DFT results

HSE06 hybrid DFT predicts that the (10-11) surface of CsNiI3 [P63/mmc] (ending in half a plane of I over CsI, from the bulk band edges) has a surface electron affinity of 3.79 eV.

r2SCAN meta-GGA gives orthorhombic RbYbZrF7 [Cmcm] an energy above hull of 1 meV/atom, a cohesive energy of 5.36 eV/atom, a density of 4.81 g/cm³ and a formation energy with spin-orbit coupling of -3.897 eV/atom.

r2SCAN meta-GGA predicts that rhombohedral BaY(BO3)2 [R-3] has a bulk modulus of 77 GPa.

r2SCAN meta-GGA predicts that Ca6In5 [Immm] has a unscreened plasma energy of free electrons of 3.26 eV, a least unscreened plasma energy over polarisations of 2.84 eV, a lowest plasmon of 10.42 eV, a plasmonic quality −ε1/ε2 at 633 nm of 0.46, a sunlight absorbed by an opaque piece of 36 % and a daylight through a 10 nm film of 38 %.

r2SCAN meta-GGA gives tetragonal NbWPt14 [P4/mmm] a states at the Fermi level of 0.78 per eV per atom.

r2SCAN meta-GGA gives tetragonal CaMnCuAs2 [I-4m2] a states at the Fermi level of 0.21 per eV per atom.

r2SCAN meta-GGA predicts that hexagonal YRh6Si4 [P-6m2] has a field gradient Vzz (Y) of -4.78 ×10²¹ V/m² and a field gradient's asymmetry (Y) of 0.00.

r2SCAN meta-GGA predicts that orthorhombic Ca4AgAl3 [Pmm2] has a nearest neighbours (Ag–Al) of 2.66 Å, a nearest neighbours (Al–Al) of 2.72 Å, a nearest neighbours (Ca–Ag) of 3.18 Å and a nearest neighbours (Ca–Al) of 3.21 Å.

r2SCAN+U+rVV10 gives LiFe2I2Br6 [P-1] an electron mass (along b) of 0.57 m_e.

optB86b-vdW predicts that rhombohedral silver tantalate [R3c] has a volume of 12.2 Å³/atom. Experiment gives it a volume of 12.10 Å³/atom (diffraction).

r2SCAN+rVV10 gives monoclinic CsRb2AsBr6 [P2_1/c] an electrons per atom (filled shells, Cs 5p) of 6.0, a band centre from the valence band top (filled shells, Cs 5p) of -7.11 eV, an electrons per atom (filled shells, Rb 4p) of 6.0, a band centre from the valence band top (filled shells, Rb 4p) of -9.46 eV, an electrons per atom (filled shells, As 4s) of 2.0 and a band centre from the valence band top (filled shells, As 4s) of -9.18 eV.

r2SCAN meta-GGA gives Zn3FeCr8S16 [R3m] (at 600 K) a lattice thermal conductivity (a) of 6.5 W/(m K), a lattice thermal conductivity (b) of 6.5 W/(m K) and a lattice thermal conductivity (c) of 7.5 W/(m K).